Calculated properties

DFT (r2SCAN) gives Sr4N2S (space group Pnma) a formation energy of -1.2 eV per atom.
DFT (r2SCAN) predicts that A15 GaCr3 has a formation energy of 0.0 eV per atom. As measured, it has a formation enthalpy of -47.1 kJ/mol, or -0.122 eV per atom (by high-temperature direct synthesis calorimetry).
r2SCAN+U predicts that K2FeF5 (space group C2/m) has a hole mass (along b) of 25 m_e.
r2SCAN+U predicts that CrP3O9 (space group P2_1/c) (at T = 600 K) has an isochoric heat capacity of 2.35 MJ/(m³ K).
DFT (r2SCAN) predicts that the (001) surface of BeCdGe2As4 (space group I-4) (ending in half a plane of As over CdGe and, on the other side, ending in half a plane of As over BeGe) has a mean surface energy of 0.79 J/m², an empty surface states below conduction bottom of 0.15 eV and a mean tensile surface stress averaged over directions of 1.0 N/m.
r2SCAN with HSE06 band edges gives O-site C in SmRbO2 (space group R-3m) (remark: further charges may be stable) an emission width at 300 K (electron capture at charge +1) of 0.55 eV.
r2SCAN+rVV10 gives C22H16N2O (space group P1) a shear modulus of 5.4 GPa, a Young's modulus of 14.1 GPa, a Poisson ratio of 0.31, a density of 1.41 g/cm³, a hydrostatic bulk modulus of 12.2 GPa and a universal anisotropy index of 2.3.
r2SCAN+U and HSE06 predicts that RbVO(PO4) (space group P212121) has a strongest infrared line of 1038 cm-1, a strongest infrared line's intensity of 946 km/mol, a total infrared intensity of 4834 km/mol and a highest polar longitudinal frequency of 1172 cm-1.
HSE06 with r2SCAN's spin-orbit shift gives the PtTe2/MoSeTe vdW heterojunction a computed lower sheet's gap of 1.59 eV and a computed upper sheet's gap of 0.646 eV.
r2SCAN+rVV10 gives Cm(NO3)(SO4)·3H2O (space group P2_1/m) a formation energy of -1.4 eV per atom.
DFT (r2SCAN) gives hexagonal diamond Si a mean Bader basin volume (Si) of 20.2 Å³.
r2SCAN and r2SCAN+rVV10 predicts that ZnSrBaS3 (space group Pnma) has a static dielectric constant of 11.
DFT (r2SCAN) gives VHfSi (space group I4/mmm) an elastic constant (C11) of 196 GPa, an elastic constant (C12) of 168 GPa, an elastic constant (C13) of 76.1 GPa, an elastic constant (C33) of 320 GPa, an elastic constant (C44) of 114 GPa and an elastic constant (C66) of 169 GPa.
DFT (r2SCAN) predicts that TaGaF6 (space group Fm-3m) has an electron density of states mass of 14 m_e, an effective density of conduction states at 300 K of 1.3e+21 per cm³, a distance to the next conduction band of 0.00 eV, a hole mass of 1.2 m_e, a hole density of states mass of 2.8 m_e and an effective density of valence states at 300 K of 1.2e+20 per cm³.
hybrid DFT (HSE06) predicts that Ga-site Cu in amorphous InGaZnO4 (remark: this method missed its lab check; a learned potential made the glass) has a standard deviation over sites of the vertical level above valence band (charge 0 to -1) of 0.26 eV, a standard deviation over sites of the vertical level above valence band (charge -1 to 0) of 0.12 eV and a standard deviation over sites of the vertical level above valence band (charge -2 to -1) of 0.43 eV.
DFT (r2SCAN) gives NaTiO5P (space group P2_1/c) a computed least direct gap of 3.65 eV.